## C<sub>2</sub>H<sub>5</sub>K<sub>2</sub>NO<sub>5</sub>S<sub>2</sub> (#14)
r²SCAN+rVV10 results
atomic volume: 12.2 Å^3/atom
experiment: volume = 12.97 Å³/atom (293 K, diffraction)

## YCuP<sub>2</sub>Se<sub>6</sub> (#163)
rev-vdW-DF2 results
atomic volume: 24.4 Å^3/atom

## ScIn2SiS2 (C2/c)
GGA-PBEsol results
atomic volume: 21.3 Å^3/atom

## TiTaSnC (P-6m2)
r²SCAN results
atomic volume: 15.1 Å^3/atom

## HgGa<sub>4</sub>P<sub>4</sub>Se (#160)
PET-MAD-S 1.6 (machine-learned potential) results
atomic volume: 21.7 Å^3/atom

## KSmSe<sub>2</sub> (#166)
HISS results
atomic volume: 31.1 Å^3/atom

## shandite-type Ni<sub>3</sub>In<sub>2</sub>Se<sub>2</sub>
r²SCAN+rVV10 results
atomic volume: 16.9 Å^3/atom

## CdPtSn<sub>2</sub>O<sub>6</sub> (#65), +0.75% strain applied along the [001] axis
TM results
atomic volume: 12.8 Å^3/atom

## PdCu3 (P63/mmc)
HSEsol results
atomic volume: 12.3 Å^3/atom
experiment: PdCu3 (P4/mmm): volume = 12.50 Å³/atom (diffraction)

## indium niobate (InNbO<sub>4</sub>) (#18)
GGA-PBEsol results
atomic volume: 12.1 Å^3/atom
experiment: InNbO4 (P2/c): volume = 11.96 Å³/atom (diffraction)

## Ge<sub>2</sub>AlTaO<sub>6</sub> (#25)
r²SCAN results
atomic volume: 11.8 Å^3/atom

## monoclinic NbWRu₂Ni₄Si₁₀ (C2), at a pressure of 1.5 GPa
r²SCAN results
atomic volume: 14.2 Å^3/atom

## Ti<sub>4</sub>InAlN<sub>2</sub> (#187)
r²SCAN results
atomic volume: 13.7 Å^3/atom

## C<sub>9</sub>H<sub>11</sub>FN<sub>2</sub>O<sub>3</sub> (#2)
r²SCAN+rVV10 results
atomic volume: 8.5 Å^3/atom

## Mg<sub>2</sub>Cd<sub>3</sub>SSe<sub>4</sub> (#44)
vdW-DF2 results
atomic volume: 29.5 Å^3/atom

## CoPt<sub>7</sub>Ge<sub>4</sub> (#6)
r²SCAN results
atomic volume: 15.1 Å^3/atom

## strontium aluminate (SrAl<sub>2</sub>O<sub>4</sub>) (#4)
BLYP results
atomic volume: 14.5 Å^3/atom
experiment: volume = 13.71 Å³/atom (diffraction)

## Y<sub>2</sub>Pd<sub>3</sub>Al<sub>5</sub> (#72)
r²SCAN results
atomic volume: 18.4 Å^3/atom

## MoZrCrRu (P4mm)
GGA-PBEsol results
atomic volume: 15.1 Å^3/atom

## CeNi<sub>5</sub> (#191)
r²SCAN results
atomic volume: 13.4 Å^3/atom
experiment: volume = 13.62 Å³/atom (diffraction)

## AgInRuH<sub>6</sub> (#149)
GGA-PBEsol results
atomic volume: 9.8 Å^3/atom

## Hf2ZrCoNi2Al3 (Amm2)
SevenNet-0 (machine-learned potential) results
atomic volume: 15.7 Å^3/atom

## Fe<sub>2</sub>PtNi<sub>9</sub> (#123)
EAM (force field) results
atomic volume: 11.2 Å^3/atom

## La<sub>2</sub>CuAu<sub>3</sub>Sn<sub>4</sub> (#115), biaxial ε<sub>∥</sub> = -0.8%, (110) plane
r²SCAN results
atomic volume: 23.7 Å^3/atom

## CuPdO<sub>2</sub> (#131)
r²SCAN+U results
atomic volume: 11.7 Å^3/atom

## Cs<sub>3</sub>ThNp<sub>2</sub>Se<sub>6</sub> (#12)
r²SCAN+rVV10 results
atomic volume: 33.6 Å^3/atom

## EuFe<sub>2</sub>(SeO<sub>3</sub>)<sub>4</sub> (#10)
r²SCAN+U results
atomic volume: 14.1 Å^3/atom

## Sr-åkermanite (Sr2MgSi2O7) (P-421m)
GGA-PBE results
atomic volume: 14.2 Å^3/atom
experiment: volume = 13.81 Å³/atom (293 K, diffraction)

## Sc<sub>4</sub>O<sub>2</sub>SbTe (#187)
SevenNet-0 (machine-learned potential) results
atomic volume: 17.3 Å^3/atom

## SrHg<sub>2</sub>Ga<sub>2</sub> (#129)
r²SCAN results
atomic volume: 23.8 Å^3/atom

## Ta<sub>3</sub>WRu<sub>2</sub> (#123)
r²SCAN results
atomic volume: 16.1 Å^3/atom

## Bi<sub>2</sub>SbTe<sub>3</sub> (#164)
r²SCAN+rVV10 results
atomic volume: 34.0 Å^3/atom